Calculated properties

Lu (P63/mmc)
functional: PET-OMAD-S (machine-learned potential)
lowest optical phonon frequency at Γ (imaginary shown as negative): 65.85 cm-1
directionally averaged linear coefficient of thermal expansion (CTE) at room temperature: 9.969 ppm/°C
α⊥c(300 K): 8.382 ppm/°C
αc at room temperature: 13.14 ppm/°C
Grüneisen coefficient at a temperature of 300 K: 0.942
constant-pressure heat capacity (Cp) at room temperature: 24.80 J/(mol K)
observed: linear thermal expansion coefficient 9.9 10⁻⁶/K (hcp, 297 K, polycrystal average), linear thermal expansion coefficient 4.8 10⁻⁶/K (A3 (hP2), single crystal, in the basal plane, 297 K), linear thermal expansion coefficient 20 10⁻⁶/K (A3 (hP2), single crystal, along c, 297 K), Grüneisen parameter 1.15 (hcp), heat capacity 26.3 J/(mol K) (hcp, 298 K)

LiRuGa2 (Fm-3m)
functional: DFT (PBEsol)
lowest optical phonon frequency at Γ (imaginary shown as negative): 174.4 cm-1
directionally averaged linear coefficient of thermal expansion (CTE) at room temperature: 12.47 ppm/°C
Grüneisen coefficient at a temperature of 300 K: 1.745
constant-pressure heat capacity (Cp) at room temperature: 92.92 J/(mol K)
S(298.15 K): 124.36 J/(mol K)

Al2GaP2As (I-4m2)
functional: PET-OMAD-S (machine-learned potential)
lowest optical phonon frequency at Γ (imaginary shown as negative): 87.91 cm-1
directionally averaged linear coefficient of thermal expansion (CTE) at room temperature: 3.620 ppm/°C
Grüneisen coefficient at a temperature of 300 K: 0.486
constant-pressure heat capacity (Cp) at room temperature: 130.02 J/(mol K)
S(298.15 K): 154.32 J/(mol K)

Al3Pt (Pm-3n)
functional: DFT (PBEsol)
lowest optical phonon frequency at Γ (imaginary shown as negative): 88.63 cm-1
directionally averaged linear coefficient of thermal expansion (CTE) at room temperature: 20.66 ppm/°C
Grüneisen coefficient at a temperature of 300 K: 3.365
constant-pressure heat capacity (Cp) at room temperature: 97.56 J/(mol K)
S(298.15 K): 137.24 J/(mol K)

Hf2TaC2N (P-3m1)
functional: DFT (PBEsol)
lowest optical phonon frequency at Γ (imaginary shown as negative): 108.5 cm-1
directionally averaged linear coefficient of thermal expansion (CTE) at room temperature: 5.291 ppm/°C
α⊥c(300 K): 4.802 ppm/°C
αc at room temperature: 6.268 ppm/°C
Grüneisen coefficient at a temperature of 300 K: 1.697
constant-pressure heat capacity (Cp) at room temperature: 114.72 J/(mol K)

ordered Ga0.75Al0.25P (P3m1)
functional: DFT (PBEsol)
lowest optical phonon frequency at Γ (imaginary shown as negative): 61.08 cm-1
directionally averaged linear coefficient of thermal expansion (CTE) at room temperature: 4.182 ppm/°C
α⊥c(300 K): 4.211 ppm/°C
αc at room temperature: 4.122 ppm/°C
Grüneisen coefficient at a temperature of 300 K: 0.602
constant-pressure heat capacity (Cp) at room temperature: 43.18 J/(mol K)

L12 ScGa3
functional: DFT (PBEsol)
lowest optical phonon frequency at Γ (imaginary shown as negative): 133.3 cm-1
directionally averaged linear coefficient of thermal expansion (CTE) at room temperature: 17.78 ppm/°C
Grüneisen coefficient at a temperature of 300 K: 1.850
constant-pressure heat capacity (Cp) at room temperature: 98.76 J/(mol K)
S(298.15 K): 140.04 J/(mol K)

P-Ti3AlC
functional: DFT (PBEsol)
lowest optical phonon frequency at Γ (imaginary shown as negative): 226.5 cm-1
directionally averaged linear coefficient of thermal expansion (CTE) at room temperature: 6.143 ppm/°C
Grüneisen coefficient at a temperature of 300 K: 1.243
constant-pressure heat capacity (Cp) at room temperature: 103.90 J/(mol K)
S(298.15 K): 107.90 J/(mol K)

fluorite-type platinum dialuminide (PtAl2) (Fm-3m)
functional: DFT (PBEsol)
lowest optical phonon frequency at Γ (imaginary shown as negative): 239.3 cm-1
directionally averaged linear coefficient of thermal expansion (CTE) at room temperature: 8.137 ppm/°C
Grüneisen coefficient at a temperature of 300 K: 1.534
constant-pressure heat capacity (Cp) at room temperature: 69.51 J/(mol K)
S(298.15 K): 87.84 J/(mol K)

ferroelectric LiNbO3 (R3c), at 16 GPa
functional: DFT (PBEsol)
lowest optical phonon frequency at Γ (imaginary shown as negative): 181.1 cm-1
directionally averaged linear coefficient of thermal expansion (CTE) at room temperature: 6.330 ppm/°C
Grüneisen coefficient at a temperature of 300 K: 1.092
constant-pressure heat capacity (Cp) at room temperature: 89.00 J/(mol K)
S(298.15 K): 75.20 J/(mol K)
observed: LiNbO3 (R3c) at ambient pressure: linear thermal expansion coefficient 10 10⁻⁶/K (273 to 673 K, mean linear coefficient), heat capacity 93 J/(mol K) (single crystal, 298 K, congruent composition, Li/Nb = 0.944); LiNbO3 (hexagonal, R3c) at ambient pressure: standard entropy 85.4 J/(mol K) (298 K)

LiBaAs (P63/mmc)
functional: DFT (PBEsol)
lowest optical phonon frequency at Γ (imaginary shown as negative): 61.94 cm-1
directionally averaged linear coefficient of thermal expansion (CTE) at room temperature: 14.84 ppm/°C
α⊥c(300 K): 19.61 ppm/°C
αc at room temperature: 5.291 ppm/°C
Grüneisen coefficient at a temperature of 300 K: 1.182
constant-pressure heat capacity (Cp) at room temperature: 70.71 J/(mol K)

double perovskite barium magnesium tungstate (Ba2MgWO6)
functional: DFT (PBEsol)
lowest optical phonon frequency at Γ (imaginary shown as negative): 118.8 cm-1
directionally averaged linear coefficient of thermal expansion (CTE) at room temperature: 10.41 ppm/°C
Grüneisen coefficient at a temperature of 300 K: 1.687
constant-pressure heat capacity (Cp) at room temperature: 203.0 J/(mol K)
S(298.15 K): 223.2 J/(mol K)
observed: linear thermal expansion coefficient 12 10⁻⁶/K (cubic perovskite, 298 to 1473 K)

zircon-type LuVO4 (I41/amd)
functional: DFT (PBEsol)
lowest optical phonon frequency at Γ (imaginary shown as negative): 89.90 cm-1
directionally averaged linear coefficient of thermal expansion (CTE) at room temperature: 3.868 ppm/°C
Grüneisen coefficient at a temperature of 300 K: 0.694
constant-pressure heat capacity (Cp) at room temperature: 112.20 J/(mol K)
S(298.15 K): 122.40 J/(mol K)
observed: linear thermal expansion coefficient 6.34 10⁻⁶/K (zircon, 298 to 1273 K, average over axes, high-temperature XRD)

tetragonal perovskite PTO (PbTiO3)
functional: DFT (PBEsol)
lowest optical phonon frequency at Γ (imaginary shown as negative): 89.34 cm-1
Grüneisen coefficient at a temperature of 300 K: 0.013
constant-pressure heat capacity (Cp) at room temperature: 101.80 J/(mol K)
S(298.15 K): 124.15 J/(mol K)
observed: heat capacity 104.4 J/(mol K) (298 K), standard entropy 112 J/(mol K) (298 K)

ruthenium metal (Ru), at 3 GPa
functional: DFT (PBEsol)
lowest optical phonon frequency at Γ (imaginary shown as negative): 198.7 cm-1
directionally averaged linear coefficient of thermal expansion (CTE) at room temperature: 5.542 ppm/°C
α⊥c(300 K): 4.981 ppm/°C
αc at room temperature: 6.663 ppm/°C
Grüneisen coefficient at a temperature of 300 K: 2.059
constant-pressure heat capacity (Cp) at room temperature: 23.68 J/(mol K)
observed: Ru (P63/mmc) at ambient pressure: heat capacity 24.2 J/(mol K) (298 K); Ru (hcp, P63/mmc) at ambient pressure: linear thermal expansion coefficient 6.4 10⁻⁶/K, linear thermal expansion coefficient 6.7 10⁻⁶/K (in the basal plane, 300 K); Ru (hexagonal, P63/mmc) at ambient pressure: linear thermal expansion coefficient 8.8 10⁻⁶/K (along c, 323 K)

Co2HfSi2 (I4/mmm)
functional: DFT (PBEsol)
lowest optical phonon frequency at Γ (imaginary shown as negative): 142.8 cm-1
directionally averaged linear coefficient of thermal expansion (CTE) at room temperature: 7.604 ppm/°C
Grüneisen coefficient at a temperature of 300 K: 1.710
constant-pressure heat capacity (Cp) at room temperature: 108.85 J/(mol K)
S(298.15 K): 122.00 J/(mol K)

WVN2 (P-6m2)
functional: DFT (PBEsol)
lowest optical phonon frequency at Γ (imaginary shown as negative): 212.1 cm-1
directionally averaged linear coefficient of thermal expansion (CTE) at room temperature: 4.954 ppm/°C
α⊥c(300 K): 4.843 ppm/°C
αc at room temperature: 5.175 ppm/°C
Grüneisen coefficient at a temperature of 300 K: 1.692
constant-pressure heat capacity (Cp) at room temperature: 74.36 J/(mol K)

ZrAg2Cd (Fm-3m)
functional: PET-OMAD-S (machine-learned potential)
lowest optical phonon frequency at Γ (imaginary shown as negative): 110.8 cm-1
directionally averaged linear coefficient of thermal expansion (CTE) at room temperature: 14.99 ppm/°C
Grüneisen coefficient at a temperature of 300 K: 2.247
constant-pressure heat capacity (Cp) at room temperature: 99.84 J/(mol K)
S(298.15 K): 168.96 J/(mol K)

anatase titania (TiO2)
functional: DFT (PBEsol)
lowest optical phonon frequency at Γ (imaginary shown as negative): 139.7 cm-1
directionally averaged linear coefficient of thermal expansion (CTE) at room temperature: 5.069 ppm/°C
Grüneisen coefficient at a temperature of 300 K: 1.001
constant-pressure heat capacity (Cp) at room temperature: 56.22 J/(mol K)
S(298.15 K): 51.90 J/(mol K)
observed: linear thermal expansion coefficient 10.2 10⁻⁶/K (anatase, polycrystal), heat capacity 55.3 J/(mol K) (anatase, 298.15 K), standard entropy 49.92 J/(mol K) (anatase, 298 K); TiO2 (rutile, P42/mnm): Grüneisen parameter 1.721 (298 K, thermal, from Hill average bulk modulus, ultrasonic pulse)

ordered GaP0.5As0.5 (P3m1)
functional: DFT (PBEsol)
lowest optical phonon frequency at Γ (imaginary shown as negative): 62.01 cm-1
directionally averaged linear coefficient of thermal expansion (CTE) at room temperature: 5.320 ppm/°C
α⊥c(300 K): 5.202 ppm/°C
αc at room temperature: 5.556 ppm/°C
Grüneisen coefficient at a temperature of 300 K: 0.694
constant-pressure heat capacity (Cp) at room temperature: 45.32 J/(mol K)
observed: GaP0.5As0.5 (alloy, F-43m): linear thermal expansion coefficient 5.91 10⁻⁶/K (lattice constant measurements)

Sc3GaN4 (I4/mmm)
functional: PET-OMAD-S (machine-learned potential)
lowest optical phonon frequency at Γ (imaginary shown as negative): 110.1 cm-1
directionally averaged linear coefficient of thermal expansion (CTE) at room temperature: 13.54 ppm/°C
α⊥c(300 K): 14.69 ppm/°C
αc at room temperature: 11.24 ppm/°C
Grüneisen coefficient at a temperature of 300 K: 2.747
constant-pressure heat capacity (Cp) at room temperature: 159.12 J/(mol K)

hexagonal tantalum diboride (TaB2)
functional: PET-OMAD-S (machine-learned potential)
lowest optical phonon frequency at Γ (imaginary shown as negative): 388.9 cm-1
directionally averaged linear coefficient of thermal expansion (CTE) at room temperature: 7.498 ppm/°C
α⊥c(300 K): -3.187 ppm/°C
αc at room temperature: 28.87 ppm/°C
Grüneisen coefficient at a temperature of 300 K: 1.949
constant-pressure heat capacity (Cp) at room temperature: 50.94 J/(mol K)
observed: linear thermal expansion coefficient 8.2 10⁻⁶/K (300 to 1300 K), linear thermal expansion coefficient 5.85 10⁻⁶/K (polycrystal, in the basal plane, 298 to 1023 K, high-temperature X-ray diffraction), linear thermal expansion coefficient 7.14 10⁻⁶/K (polycrystal, along c, 298 to 1023 K, high-temperature X-ray diffraction), heat capacity 48.12 J/(mol K) (298.15 K)

LiAu2Al (Fm-3m)
functional: PET-OMAD-S (machine-learned potential)
lowest optical phonon frequency at Γ (imaginary shown as negative): 78.39 cm-1
directionally averaged linear coefficient of thermal expansion (CTE) at room temperature: 19.36 ppm/°C
Grüneisen coefficient at a temperature of 300 K: 2.361
constant-pressure heat capacity (Cp) at room temperature: 94.64 J/(mol K)
S(298.15 K): 146.24 J/(mol K)

Sc3PbC (Pm-3m)
functional: PET-OMAD-S (machine-learned potential)
lowest optical phonon frequency at Γ (imaginary shown as negative): 125.6 cm-1
directionally averaged linear coefficient of thermal expansion (CTE) at room temperature: 9.323 ppm/°C
Grüneisen coefficient at a temperature of 300 K: 1.380
constant-pressure heat capacity (Cp) at room temperature: 109.95 J/(mol K)
S(298.15 K): 136.35 J/(mol K)